Calculated properties

[r2SCAN with HSE06 band edges] spinel ZnSc₂O₄, Dy incorporated on the Sc sublattice (Dy_Sc): unpaired electron count excluding 4f shells at charge +1 = 1, unpaired electron count excluding 4f shells at charge 0 = 0.00
[a Pourbaix diagram (r2SCAN, with tabulated energies of ions and oxides)] Li4CuZnSi2 [P-4m2], pH: 7: ΔG_pbx (pH 7, 1.23 V) = 4.66 eV atom⁻¹, fraction of non-O, non-H atoms dissolved or released as gas at pH 7 and 1.23 V = 88 %, volume ratio of oxygen-containing solid products to the parent phase at pH 7 and 1.23 V = 0.2
[r2SCAN] Sc5TiIr6 [Immm]: imaginary part of the interband dielectric function at 3 eV = 12, imaginary part of the interband dielectric function at 5 eV = 17
[r2SCAN+D3(BJ)] rhombohedral LaHBrI [#160], constrained to the LaFBrI lattice: softest optical mode frequency at q = 0 (negative if unstable) = 78.42 cm^-1
[PET-OMAD-S (machine-learned potential)] monoclinic Zr₄V₄SiGe₃ [#6]: softest optical mode frequency at q = 0 (negative if unstable) = 118.6 cm^-1
[r2SCAN+U shifted to the HSE06 gap] rhombohedral Rb₂CrU₃O₁₂ [#166]: calculated absorption threshold measured from the band-gap energy = 0.09 eV, photon energy at which the direct absorption coefficient reaches 10 μm⁻¹ = 2.33 eV, direct absorption coefficient at 589 nm = 0.00 per μm, photovoltaic efficiency limit of a 0.5 μm film from direct optical transitions = 18.2 %
[r2SCAN] FeNiPd4 [Cmmm]: cell volume per atom = 13.8 Å³ per atom
[r2SCAN+U+rVV10] alpha-cobalt(II) iodide [#164]: 298 K rms displacement ⟨u_c²⟩^(1/2) of cobalt atoms = 0.184 Å, u_rms of Co perpendicular to c at 298 K = 0.116 Å, 298 K rms displacement ⟨u_c²⟩^(1/2) of iodine atoms = 0.157 Å, u_rms of I perpendicular to c at 298 K = 0.121 Å